DFT results

Compound; Symmetry; Case; expt.; Functional; Remark; Result
rhombohedral ordered Cs₀.₅Rb₀.₅GaH₄; R3̄m; -; -; DFT-r2SCAN; -; "shortest Ga–H bond length 1.58 Å; shortest Rb–H bond length 3.17 Å; shortest Cs–H bond length 3.19 Å"
V5RuGa2; P-4m2; -; -; BEEF-vdW; -; density of states within about 0.2 eV of the Fermi energy 1.149 states/eV per atom
AgAsF4; Pmn21; -; -; DFT-PBEsol; doubtful; unit-cell parameter b 6.074 Å
orthorhombic V₅Ru₆Ga; Cmmm; -; -; DFT-r2SCAN; -; "unscreened plasma frequency 3.37 eV; Fermi velocity v_F (rms) 2.86 ×10⁵ m/s; interconnect figure of merit ρλ 13.5 ×10⁻¹⁶ Ω m²; lowest Drude plasma frequency 2.82 eV; maximum plasma frequency 3.72 eV; ρ × λ (best axis) 11.1 ×10⁻¹⁶ Ω m²"
Pt3Ga; I4/mcm; -; -; DFT-r2SCAN; -; "mean atoms-in-molecules (AIM) charge on Pt -0.33 e; mean atoms-in-molecules (AIM) charge on Ga 1.00 e"
orthorhombic BaCu₃InS₄; Ama2; -; band gap = 2.02 eV (UV-vis diffuse reflectance); DFT-HSE06; -; computed electronic band gap 2.03 eV
Sr3VPO8; R3m; -; -; HISS; -; Debye temperature from elastic constants 429.0 K
chalcopyrite AgAlS₂; -; -; -; HSE06 with spin-orbit coupling where it matters, at 300 K; -; hole density-of-states effective mass (HSE06) 5.95 m0
hexagonal Sn₂PbSi; P6̄m2; -; -; DFT-PBEsol; -; lowest zone-center optical phonon frequency (negative if imaginary) 17.33 cm^-1
orthorhombic Y₄Al₅Si₆; Cmc2₁; -; -; DFT-r2SCAN; -; "⟨V_Bader⟩(Y) 16.0 Å^3; ⟨V_Bader⟩(Al) 9.5 Å^3; ⟨V_Bader⟩(Si) 30.8 Å^3"
RhGaGe; Ima2; -; -; DFT-r2SCAN; -; "Rh-site V_zz -3.66 ×10²¹ V/m²; η_Q(Rh) 0.18; Ga-site V_zz -6.73 ×10²¹ V/m²; η_Q(Ga) 0.41; magnitude of the Ga quadrupole coupling constant 27.8 MHz; highest NQR transition frequency for Ga 14.3 MHz"
CsSi3P3; C2/m; (100) surface; -; r2SCAN+rVV10; -; surface energy per unit area 0.36 J/m²
monoclinic Ge₇F₁₆; Cc; -; -; r2SCAN+rVV10 and r2SCAN; signs depend on the cell's orientation; "e31 coefficient 0.97 C m⁻²; e32 coefficient 0.43 C m⁻²; e33 coefficient 1.22 C m⁻²; e35 coefficient -1.08 C m⁻²"
YSc3Zn8; P3m1; -; -; DFT-r2SCAN; -; "elastic constant C11 159 GPa; elastic constant C12 54.8 GPa; elastic constant C13 50.5 GPa; elastic constant C33 153 GPa; elastic constant C44 52.2 GPa; elastic constant C14 -1.6 GPa"
YMnO3; P63cm; -; ordered moment = 2.9 μB (hexagonal, for Mn, 30 K, neutron powder diffraction); DFT-HSE06; -; maximum absolute local magnetic moment on Mn (atomic-sphere integration) 3.26 μB
orthorhombic Bi₂Se₂S; Immm; electron carriers; -; r2SCAN + SOC; The undoped crystal's own electrons and holes change the coefficient by 10 μV/K or more up to 10¹⁸ per cm³ at 300 K, up to 10¹⁹ at 600 K and up to 10²⁰ at 900 K, and the second set's often at heavier doping and lower temperature too. Those values hang on the gap, and on giving electrons and holes the same relaxation time. r2SCAN usually makes a gap too narrow. HSE06 gives these bands a gap of 0.10 eV; "S (900 K, doping 1e+18 cm⁻³) -73 μV/K; S (900 K, doping 1e+19 cm⁻³) -93 μV/K; S (900 K, doping 1e+20 cm⁻³) -165 μV/K; S (900 K, doping 1e+21 cm⁻³) -84 μV/K"
TiSi3C4; P3m1; -; -; DFT-PBEsol; -; "elastic constant C13 83.39 GPa; elastic constant C33 452.1 GPa; elastic constant C44 36.07 GPa; VRH Poisson's ratio 0.309; longitudinal acoustic velocity (polycrystalline average) 9.731 km s⁻¹; shear sound speed (polycrystalline) 5.114 km s⁻¹"
triclinic AuCH₅SBr₃; P1; -; -; r2SCAN+rVV10; -; "shortest C–H bond length 1.09 Å; shortest H–S bond length 1.36 Å; shortest H–Br bond length 2.26 Å; shortest Au–Br bond length 2.45 Å"
orthorhombic Y₄Mg₂C(110) surface; Cmmm; top layer Y, then YC; -; DFT-r2SCAN; -; WF 2.74 eV
Be₀.₈₇₅Zn₀.₁₂₅SiN₂; Pna2₁; configurationally random alloy; -; DFT-HSE06; -; computed SOC-corrected band gap 6.39 eV
tetragonal Ce₂Ir₂Pb; P4/mbm; -; -; DFT-r2SCAN; -; "unscreened plasma frequency 2.80 eV; Fermi velocity v_F (rms) 2.80 ×10⁵ m/s; interconnect figure of merit ρλ 18.6 ×10⁻¹⁶ Ω m²; lowest Drude plasma frequency 2.62 eV; maximum plasma frequency 3.13 eV; ρ × λ (best axis) 16.6 ×10⁻¹⁶ Ω m²"
hexagonal ZrRhSb; P6₃/mmc; -; -; r2SCANh; -; computed electronic band gap 0.00 eV
rhombohedral Ni₄Ag; R3̄m; -; -; DFT-r2SCAN; -; volume 12.0 Å³/atom
amorphous In-Sn-Zn-Zr-O (cation ratio In:Sn:Zn:Zr = 34:29:29:8); -; -; -; DFT-r2SCAN; a learned potential made the glass; low-frequency dielectric constant 17.563
monoclinic K₃NpO₄(OH)₂·2H₂O(100) surface; P2₁/c; top layer H, then O and K; -; DFT-r2SCAN; -; computed surface electronic gap 1.81 eV
orthorhombic Ba₂LaF₆; Immm; -; -; DFT-r2SCAN; -; "Ba phonon band center 101 cm^-1; La phonon band center 127 cm^-1; F phonon band center 221 cm^-1"
amorphous Si-Al-Mg-O (cation ratio Si:Al:Mg = 50:37:13); -; -; -; r2SCAN+rVV10; a learned potential made the glass; "clamped-ion relative permittivity 2.45; ε_s 5.70"
RbBaScSi3O9; P21/c; self-trapped electron; -; DFT-r2SCAN; -; "trapping energy 0.37 eV; energy level below the conduction band minimum 1.64 eV; structural distortion energy ΔE_dist 1.27 eV"
CsGdSe2; R-3m; -; -; r2SCAN+rVV10 shifted to the HSE06 gap; -; "computed absorption onset relative to the band gap 0.50 eV; E_onset (direct absorption, α = 10/μm) 3.29 eV; direct absorption coefficient at 589 nm 0.00 per μm; photovoltaic efficiency limit of a 0.5 μm film from direct optical transitions 4.2 %"
triclinic InAu₂AsTe₄; P1; -; -; DFT-HSE06; -; computed electronic band gap 0.77 eV
arsenopyrite-type FeSbS; -; vacant Sb site, Δμ at the growth limit of lowest defect ΔH_f; -; r2SCAN with HSE06 band edges; further charges may be stable; formation energy for E_F in the middle of the band gap 1.90 eV
cubic ordered Mg₀.₅Zn₀.₅Ag; Fm3̄m; -; -; DFT-r2SCAN; -; "G-modulus 27.8 GPa; Young's modulus of elasticity 75.4 GPa; Poisson coefficient 0.36; density 7.66 g cm⁻³; bulk modulus 88.3 GPa; universal anisotropy index A^U 6.0"